Computed values

At the DFT-HSE06 level, C₁₀H₁₄Cd₂Cl₄CuN₄O₈ (P1̄, No. 2) shows a theoretical least direct gap of 3.90 eV.
According to DFT-r2SCAN, Sc₅Ge₃S (P6₃/mcm, No. 193) has a bulk modulus of 94 GPa.
According to r2SCAN+U, Cr₂Ra₂KF₁₁ (I4/mmm, No. 139) has an energy above hull of 19 meV/atom, a density of 4.80 g/cm³ and a formation energy with spin-orbit coupling of -3.501 eV/atom.
At the MS0 level, Ni₂TiZrGe₄ (P4mm, No. 99) shows a density of states within about 0.2 eV of the Fermi level of 0.650 states/eV per atom.
At the DFT-r2SCAN level, GdCuIn (P-62m) shows a magnetic moment of 2.47 μB/atom.
When SbPOCl8 (Pnma) is measured, a = 16.42, b = 8.06, c = 8.93 Å (diffraction, on the paper's own axes). At the r2SCAN+D3(BJ) level, SbPOCl₈ (Pnma, No. 62) (at 1 gigapascals) shows a lattice constant a of 15.89 Å, a lattice constant b of 7.806 Å, a lattice constant c of 8.639 Å, a density of 2.803 g/cm³, a mean distance to the nearest neighbour of 2.071 Å and a shortest distance from Sb to its first shell of neighbours of 2.152 Å.
According to r2SCAN with HSE06 band edges, S on the In site in In₅Bi₃S₁₂ (C2/m, No. 12) (2a site (0, 0, 0), most favorable growth conditions for the defect) has a formation energy with Fermi level at valence band top (charge +1) of 0.76 eV, a formation energy with Fermi level at valence band top (charge 0) of 1.51 eV and a formation energy with Fermi level at valence band top (charge -1) of 2.29 eV.
At the DFT-r2SCAN level, an Ir₂Bi₂O₇(100) slab (Fd3̄m, No. 227) (outermost layer half a layer of Bi₂Ir₂, subsurface O) shows a tensile surface stress averaged over directions of -0.9 N/m.
According to HSE06 + SOC, Li2PtH2 (Immm) has a undoped Seebeck coefficient (c, 300 K) of -6 μV/K, a undoped Seebeck coefficient (c, 600 K) of -8 μV/K and a undoped Seebeck coefficient (c, 900 K) of -9 μV/K.
At the PBEsol + SOC level, ordered TiSb₀.₅P₀.₅ (P6₃/mmc, No. 194) shows a plasma energy of 2.1 eV, a root mean square Fermi speed of 0.32 ×10⁶ m/s, a coupling weighted logarithmic mean phonon energy of 25 meV, a coupling weighted root mean square phonon energy of 31 meV, a lambda times mean square phonon energy of 120 meV² and a phonon energy below which half of lambda lies of 29 meV.
At the DFT-r2SCAN level, Co₃Sr₈N₈ (C2/m, No. 12) shows an elastic constant (C46) of 2.8 GPa.
At the DFT-r2SCAN level, VSbO₅ (C2/c, No. 15) (T = 600 K) shows an isochoric heat capacity of 2.59 MJ/(m³ K).
According to DD-r2SCANH, ordered Sc₀.₆₂₅Al₀.₃₇₅N (Immm, No. 71) has a theoretical band gap of 1.69 eV.
At the r2SCAN+rVV10 with HSE06 band edges level, Fm-3m Cs2SnCl6(110) on I-42d CuGaS2(110) shows a valence offset (film less substrate) of -3.04 eV and a conduction offset (film less substrate) of -1.30 eV.
At the PET-OMat-S (machine-learned potential) level, ZrAg₃KSe₄ (P4̄3m, No. 215) (-0.8% [110] uniaxial strain) shows a lowest optical phonon at the zone centre (negative if imaginary) of 38.01 cm⁻¹.
At the DFT-r2SCAN level, BiMg2O2(PO4) (Cmcm) shows an electronic permittivity of 3.30, an ionic permittivity of 11.8, a refractive index of 1.82, a birefringence of 0.135, a reflectance below the gap of 0.084 and an electronic polarisability of 12.8 Å³ per formula unit.